Computed values

According to r²SCAN+SOC, Fe2PtGe (P4/mmm) has a magnetic anisotropy constant of 12.6 MJ/m³, a magnetic anisotropy energy of 2.1 meV per magnetic atom, a magnetic anisotropy field of 26 T, a magnetic hardness parameter of 3.23, a bound on the energy product of 302 kJ/m³ and a spin magnetisation of 1.23 T. According to r²SCAN+SOC, tetragonal MnPd2Au9 (P4/mmm, #123) has a magnetic anisotropy constant of -0.44 MJ/m³, a magnetic anisotropy energy of -0.56 meV per magnetic atom and a spin magnetisation of 0.26 T. At the r²SCAN+SOC level, tetragonal V2CrPt9 (P4/mmm, #123) shows a magnetic anisotropy constant of -0.43 MJ/m³, a magnetic anisotropy energy of -0.16 meV per magnetic atom and a spin magnetisation of 0.37 T. At the r²SCAN+SOC level, Y3FeCo6Ni2 (R-3m) shows a magnetic anisotropy constant of 1.00 MJ/m³, a magnetic anisotropy energy of 0.12 meV per magnetic atom, a magnetic anisotropy field of 3.4 T, a magnetic hardness parameter of 1.51, a bound on the energy product of 109 kJ/m³ and a spin magnetisation of 0.74 T. At the r²SCAN+SOC level, orthorhombic MnFeCoGa (Pmmm, #47) shows a magnetic anisotropy constant of 1.81 MJ/m³, a magnetic anisotropy energy of 0.19 meV per magnetic atom, a magnetic hardness parameter of 0.87, a bound on the energy product of 598 kJ/m³ and a spin magnetisation of 1.73 T. Experiment gives MnFeCoGa (F-43m) a saturation moment per atom of 0.8 μB (5 K, SQUID magnetometry). According to r²SCAN+SOC, Ni3PtO (Pm-3m) has a magnetic anisotropy constant of -3.93 MJ/m³, a magnetic anisotropy energy of -0.46 meV per magnetic atom and a spin magnetisation of 0.21 T. According to r²SCAN+SOC, tetragonal Rh2MnIn (P4/mmm, #123) has a magnetic anisotropy constant of -0.26 MJ/m³, a magnetic anisotropy energy of -0.099 meV per magnetic atom and a spin magnetisation of 0.89 T. At the r²SCAN+SOC level, Zr5CrSb2 (I4/mcm) shows a magnetic anisotropy constant of -0.17 MJ/m³ and a magnetic anisotropy energy of -0.18 meV per magnetic atom. At the r²SCAN+SOC level, tetragonal FePtInO6 (P42nm, #102) shows a magnetic anisotropy constant of 8.04 MJ/m³ and a magnetic anisotropy energy of 2.6 meV per magnetic atom. According to r²SCAN+SOC, LaFeO4 (I41/amd) has a magnetic anisotropy constant of -2.84 MJ/m³, a magnetic anisotropy energy of -1.6 meV per magnetic atom and a spin magnetisation of 0.39 T. At the r²SCAN+SOC level, MnFePd4 (Cmmm) shows a magnetic anisotropy constant of 0.31 MJ/m³ and a magnetic anisotropy energy of 0.083 meV per magnetic atom. At the r²SCAN+SOC level, tetragonal CrRhAl5 (P4/mmm, #123) shows a magnetic anisotropy constant of -0.068 MJ/m³, a magnetic anisotropy energy of -0.046 meV per magnetic atom and a spin magnetisation of 0.34 T. According to r²SCAN+SOC, tetragonal Fe3Co5 (P4/mmm, #123) has a magnetic anisotropy constant of 0.40 MJ/m³, a magnetic anisotropy energy of 0.029 meV per magnetic atom, a magnetic anisotropy field of 0.44 T, a magnetic hardness parameter of 0.31, a bound on the energy product of 657 kJ/m³ and a spin magnetisation of 2.33 T. According to r²SCAN+SOC, tetragonal Fe3Ir2Pt (P4/mmm, #123) has a magnetic anisotropy constant of -12.6 MJ/m³ and a magnetic anisotropy energy of -2.1 meV per magnetic atom. At the r²SCAN+SOC level, monoclinic LiSr2Fe2N3 (C2/c, #15) shows a magnetic anisotropy constant of 0.063 MJ/m³ and a magnetic anisotropy energy of 0.024 meV per magnetic atom. At the r²SCAN+SOC level, trigonal K2Mn(PO4)2 (P-3, #147) shows a magnetic anisotropy constant of 0.045 MJ/m³, a magnetic anisotropy energy of 0.051 meV per magnetic atom and a spin magnetisation of 0.19 T.